First-principles data

## La₄AlIn₃Se₈ [Cm]
HSE06 results
formation energy per atom: -1.55 eV/atom

## ZrTiRu [Imma]
r²SCAN results
ε_2^inter(0.5 eV): 64
ε_2^inter(0.75 eV): 59
ε_2^inter(1 eV): 51
ε_2^inter(1.25 eV): 45
ε_2^inter(1.5 eV): 37
ε_2^inter(2 eV): 26

## PdPS [Pbcn], p-type transport
HSE06 + spin-orbit coupling results
S at carrier concentration 1e+18 cm⁻³ and T = 900 K: 804 μV/K
S at carrier concentration 1e+19 cm⁻³ and T = 900 K: 606 μV/K
S at carrier concentration 1e+20 cm⁻³ and T = 900 K: 407 μV/K
S at carrier concentration 1e+21 cm⁻³ and T = 900 K: 206 μV/K

## Rb2VF4 [I4/mmm]
EV93 results
net magnetic moment μ: 0.00 μ_B/atom

## Lu₂Ti₄O₁₁ [C2/c], titanium on the lutetium site (Ti_Lu)
r2SCAN with HSE06 band edges results
remark: further charges may be stable
unpaired-electron count n_unp at a net charge of +1: 0.00
unpaired-electron count n_unp at a net charge of 0: 1
unpaired-electron count n_unp at a net charge of -1: 2
unpaired-electron count n_unp at a net charge of -2: 3

## TaNb₃Ru₂ [Cmmm]
r²SCAN results
volume: 16.4 Å^3/atom

## WMoPt₂ [Pmm2]
OFR2 results
density of states within about 0.2 eV of the Fermi energy: 0.685 states/eV per atom
average band velocity magnitude at E_F: 3.816 10⁵ m/s

## Hg2SICl [C2/m]
r2SCAN+rVV10 shifted to the HSE06 gap results
theoretical absorption threshold measured from the band-gap energy: 0.16 eV
energy at which direct absorption first reaches 10 per micrometre: 2.99 eV
α_dir(589 nm): 0.00 per μm
ideal solar cell efficiency for a 0.5 μm thick absorber with direct absorption only: 15.4 %

## Mn₂Sn₂O₅ [Cmcm]
r2SCAN+U+rVV10 results
highest magnetic moment on any atom: 4.19 μB
magnetisation μ_0M: 0.00 T
magnetic energy difference ΔE = E_other − E_FM (lowest-energy other order): -58 meV per magnetic atom

## MgZr3Ir4 [R-3m]
r²SCAN results
density of states at the Fermi energy including spin-orbit interaction: 0.75 per eV per atom
cohesive energy including spin-orbit coupling: 6.33 eV/atom

## CaMn₂(P₂O₇)₂ [P1]
r2SCAN+U results
first-neighbor distance r(P–O): 1.49 angstrom
first-neighbor distance r(Mn–O): 1.86 angstrom
first-neighbor distance r(Ca–O): 2.26 angstrom

## RbP₃O₈ [P3̄]
r²SCAN results
valence-band hole effective mass within the ab plane: 4.0 m₀
hole mass parallel to the c-axis: 3.0 m₀

## TlHfPS₅ [P1̄]
r2SCAN + spin-orbit coupling results
hole-band spin splitting: 0.00 meV
α (VB spin splitting): 0.00 eV Å
spin-orbit-induced spin splitting in the conduction band: 0.00 meV
conduction-band spin-splitting coefficient α: 0.00 eV Å

## UAs [Fm-3m]
r²SCAN results
remark: doubtful
K_0: 71 GPa
measured: bulk modulus = 100.7 GPa (6-coordinated)

## NiAu2Zn [Pmmm]
PBEsol results
remark: without LO-TO splitting
highest-frequency Γ mode without LO–TO splitting: 209 cm⁻¹

## alpha-ThSi2-type SrSi₂, p-type transport
r2SCAN + spin-orbit coupling results
remark: The undoped crystal's own electrons and holes change the coefficient by 10 μV/K or more up to 10²¹ per cm³ at 300 K, up to 10²¹ at 600 K and up to 10²¹ at 900 K, and the second set's often at heavier doping and lower temperature too. Those values, of which some even have their sign reversed, hang on the overlap, and on giving electrons and holes the same relaxation time. r2SCAN can close a real gap. HSE06 gives these bands no gap
maximum power factor divided by relaxation time at 300 K: 0.020 ×10¹⁰ W/(m K² s)

## Ba₂BiSbO₆ [Cm], (2,2) superlattice
r²SCAN results
volume: 15.9 Å^3/atom
measured: Ba2BiSbO6 (R-3): volume = 15.66 Å³/atom (diffraction)

## Y₆Ni₂Rh (011) surface [Immm], treated as non-magnetic
r²SCAN results
workfunction: 3.20 eV

## EuMgPb [Pnma]
r²SCAN results
G: 26.7 GPa
elastic modulus: 65.0 GPa
Poisson's ratio (μ): 0.22
density: 7.29 g/cm^3
bulk modulus: 37.5 GPa
universal elastic anisotropy index: 0.44

## K₂Te₂ [Pbam]
r2SCAN+rVV10 results
volume: 34.7 Å^3/atom
measured: K2Te2 (P63/mmc): volume = 42.70 Å³/atom (diffraction)

## ZnNi(CN)₄ [P4₂/mcm], free carriers (electrons)
HSE06 + spin-orbit coupling results
S at carrier concentration 1e+18 cm⁻³ and T = 300 K: -683 μV/K
S at carrier concentration 1e+19 cm⁻³ and T = 300 K: -485 μV/K
S at carrier concentration 1e+20 cm⁻³ and T = 300 K: -288 μV/K
S at carrier concentration 1e+21 cm⁻³ and T = 300 K: -101 μV/K

## cinnabar CdTe [P3₁21]
LDA results
photon energy at which the absorption coefficient reaches 10 μm⁻¹: 2.081 eV
reflectivity R(λ = 589 nm): 43.67 %
n(589 nm): 4.838
optical extinction coefficient at a wavelength of 589 nm: 0.520
n(193 nm): 1.068
optical extinction coefficient at a wavelength of 193 nm: 2.000
measured: CdTe (phase not stated): refractive index = 2.6548 (at 10000 nm, 83.9 K)

## ScRhIn₂ [I4/mmm]
r²SCAN results
reflectivity (450 nm): 58 %
reflectivity (550 nm): 62 %
reflectivity (633 nm): 65 %
reflectivity (650 nm): 65 %

## NaLu₂NbO₆ [R3], R3 ordered phase, 100% dissimilar pairs
PBEsol results
theoretical bandgap energy: 3.72 eV